Simulation summary

| crystal | symmetry | case | observed | theory | remark | result |
|---|---|---|---|---|---|---|
| Sc₂Au | Pnma, no. 62 | - | - | DFT-r2SCAN | - | bulk modulus K 91 GPa |
| Na5InS2 | P4/nmm | - | - | r2SCAN+rVV10, for the best-conducting or the mean polarisation | - | energy ħω_pl of the lowest plasma resonance (highest-conductivity or mean polarisation) 2.52 eV |
| wurtzite SiC | - | - | SiC (3-layer polytype, F-43m): highest zone-centre phonon = 795 cm⁻¹ (Raman) | Vashishta (force field) | without LO-TO splitting | highest optical phonon frequency at Γ 1009 cm-1 |
| Sc2ZrAl2C3O2 | R3m | - | - | DFT-r2SCAN | - | magnetic moment per atom 0.0 μB per atom |
| ZrW₃N₄ | Pm3̄m, no. 221 | - | - | PET-OMAD-S (machine-learned potential) | - | lowest ω_opt(Γ) (< 0 if imaginary) -340.6 cm-1 |
| Tl₂SeO₃ | P3̄m1, no. 164 | - | - | r2SCAN+rVV10 | - | density ρ 7.32 g/cm3; cohesive energy (E_coh) 3.55 eV atom⁻¹ |
| LiPt2Zn | P4/mmm | - | - | DFT-r2SCAN | - | minimum over directions of the r2SCAN phonon-limited resistivity ρ at 300 K 4.02 μΩ-cm; ratio of the largest to the smallest principal resistivity calculated with r2SCAN 1.01; ρ_ph(77 K) from Ziman's resistivity formula 0.78 μΩ-cm; r2SCAN phonon-limited TCR at 300 K 0.359 % per K; r2SCAN Drude scattering time τ at 300 K 25.2 fs; intraband plasma energy at the r2SCAN level 6.91 eV |
| Fr₃BiBr₆ | P4₂/m, no. 84 | - | - | r2SCAN, of the electrons alone | - | optical birefringence 0.007; refr. index 1.860 |
| Ba₃Ir₄Sb₄ | I4̄3m, no. 217 | - | - | DFT-PBEsol | - | magnetic moment per atom 0.0 μB per atom |
| hexagonal diamond Si | - | - | Si (phase not stated): electron mass = 0.19 m_e (light electrons (smaller of two masses)) | revPBE | - | m_e* 0.28 m_e |
| V₂MoP | P4₂/mmc, no. 131 | - | - | PBEsol, Reuss's bound at 300 K | - | PBEsol-calculated K_Reuss at 300 K 239.1 GPa |
| TlIrO₃ | R3̄, no. 148 | - | - | rev-vdW-DF2 | - | density ρ 9.19 g/cm3; energy above the lowest-energy combination of other phases 99 meV/atom; electronic density of states at the Fermi level N(E_F) 0.52 per eV per atom |
| half-Heusler HfNiSn | F-43m | +2.4% biaxial strain in the (001) plane | unstrained HfNiSn (F-43m): volume = 18.76 Å³/atom (diffraction) | revPBE | - | volume per atom 20 A^3/atom |
| Bi₂RhTe₃Cl₃ | P31m, no. 157 | - | - | r2SCAN+rVV10 | - | heat of formation -0.7 eV atom⁻¹ |
| antifluorite Mg₂Ge | Fm3̄m, no. 225 | - | shear modulus = 46.9 GPa (single crystal, isotropic average of measured single-crystal elastic constants), C11 = 117.9 GPa (sound velocities), C12 = 23 GPa, C44 = 47 GPa (single crystal, 298 K, adiabatic) | DFT-PBEsol | - | VRH shear modulus G 42.77 GPa; E_Hill 101.0 GPa; single-crystal elastic constant C11 111.8 GPa; single-crystal elastic constant C12 23.11 GPa; single-crystal elastic constant C44 41.77 GPa; ν_VRH 0.180 |
| perovskite KMgF3 | Pm-3m | Cu substituting for Mg, 12.5% Cu | - | LAK | - | total spin moment per cell 1 μ_B; largest local magnetic moment (spin contribution) 0.811 μ_B |